DFT results

We ran r2SCAN+SOC on the monoclinic Mo₃Ti₄ (1 0 0) surface (C2/m) (slab thickness = 9.5 Å) and found that its WF is 3.6 eV.
When the hexagonal Ti₂ZrN (10-13) surface (P6₃/mmc) is calculated with r²SCAN, the WF is 4.0 eV.
We ran r²SCAN on the tetragonal Ni₂La₃B₂N₃ (1 1 4) surface (I4/mmm) (without spin polarization) and found that its WF is 2.2 eV.
When the orthorhombic SnPdMg (1 0 0) surface (Pnma) is calculated with r²SCAN, the WF is 3.6 eV.
When the AuCu3-type Pd₃Sc (1 1 0) surface (terminated by 2 Pd, with ScPd beneath) is calculated with r²SCAN, the WF is 4.4 eV.
When the hexagonal WZrC₂ (10-12) surface (P6₃/mmc) is calculated with r²SCAN, the WF is 4.5 eV.
When the rhombohedral Al₃IrHf₂ (11-20) surface (R-3m) is calculated with r²SCAN, the WF is 4.2 eV.
We ran r²SCAN on the tetragonal SnPdSrGe₂ (0 0 1) surface (I4mm) (terminated by a half layer of Sr, with Sn beneath) and found that its WF is 3.0 eV.
When the hexagonal AuCuO₂ (10-10) surface (P6₃/mmc) (slab thickness = 10.3 Å) is calculated with GGA-PBEsol, the WF is 5.8 eV.
We ran r²SCAN on the (10-1) surface of ScZr5N6 (C2/m) (ending in ScZr5N6 over ScZr5N6) and found that its WF is 2.0 eV.
We ran r2SCAN+rVV10 on the orthorhombic RhMgSb (2 0 1) surface (Pnma) and found that its WF is 4.0 eV.
When the (001) surface of Hg2Ge2As3P (C2) (ending in As over Hg) is calculated with r2SCAN+rVV10, the WF is 4.6 eV.
We ran r²SCAN on the (100) surface of Pd (Fm-3m) and found that its WF is 5.0 eV. As measured, it has a work function of 5.3 eV ((100) face, experiment quoted from Gay and co-workers).
We ran r²SCAN on the hexagonal Ir₃ScB₄ (10-10) surface (P6₃/m) (Ir-terminated, with B beneath) and found that its WF is 5.1 eV.
When the tetragonal NiFe₂B (3 1 0) surface (I-4) is calculated with r²SCAN, the WF is 4.4 eV.
When the tetragonal SbTe₃ (1 0 1) surface (P4/mmm) is calculated with r2SCAN+rVV10, the WF is 4.7 eV.
When the rhombohedral Bi₂Sb₂S₃ (10-17) surface (R-3m) is calculated with r2SCAN+rVV10, the WF is 4.3 eV.
We ran SCAN on the monoclinic B₅P₂AsSb₂ (1 0 0) surface (C2) (slab thickness = 3.8 Å) (remark: doubtful) and found that its WF is 4.8 eV.
When the tetragonal Rh₂YAs₂ (1 0 0) surface (P4/nmm) (slab thickness = 6.2 Å) is calculated with r2SCAN+SOC, the WF is 4.2 eV.
When the tetragonal CuCeSb₂ (1 0 1) surface (P4/nmm) (Sb-terminated, with CuSb beneath) is calculated with r²SCAN, the WF is 4.3 eV.
When the tetragonal ZnAg₄Ca₅ (1 0 0) surface (P4/mmm) (terminated by 3 Ag (out of Ag₄Zn), with 5 Ca beneath) is calculated with r²SCAN, the WF is 3.6 eV.
We ran r²SCAN on the orthorhombic IrRhMg₄La₂ (1 0 0) surface (Amm2) (terminated by a half layer of Mg, with LaRh beneath) and found that its WF is 3.2 eV.
When the (10-12) surface of Hf2InP (P63/mmc) is calculated with r²SCAN, the WF is 3.5 eV.
We ran r²SCAN on the (110) surface of kesterite Cu2ZnSnSe4 (I-4) (ending in CuSnSe2 over Se) and found that its WF is 5.2 eV.
When the (10-11) surface of Zr5C3As2 (R-3m) (ending in Zr over C, As, Zr and Zr) is calculated with r²SCAN, the WF is 3.3 eV.
When the orthorhombic VTaB₃ (1 3 1) surface (Cmcm) is calculated with r²SCAN, the WF is 4.5 eV.
When the (311) surface of Sc2OsZn (Fm-3m) is calculated with r2SCAN+rVV10, the WF is 3.6 eV.
We ran r²SCAN on the hexagonal Sc₃YMg₃ (0001) surface (P6₃/m) (slab thickness = 13.1 Å) and found that its WF is 3.7 eV.
We ran DFT-LDA on the orthorhombic SnPbYGe (0 8 1) surface (Cmcm) and found that its WF is 4.2 eV.